B2S3 (P21/c): calculated and measured properties

### Density
| source | value | notes |
|---|---|---|
| r²SCAN+rVV10 | 1.99 g/cm³ | calculated |
| experiment | 1.93 g/cm³ | monoclinic |
| experiment | 1.95 g/cm³ | monoclinic, directly measured density |

### Formation energy
| source | value | notes |
|---|---|---|
| r²SCAN+rVV10 | -0.479 eV/atom | calculated |
| experiment | -60.3 kcal/mol, or -0.523 eV/atom | formation enthalpy, 298.15 K, crystalline |
| experiment | -60.4 kcal/mol, or -0.524 eV/atom | formation enthalpy, 298.15 K, crystalline |

### Volume
| source | value | notes |
|---|---|---|
| r²SCAN+rVV10 | 19.69 Å³/atom | calculated |
| experiment | 20.04 Å³/atom | diffraction |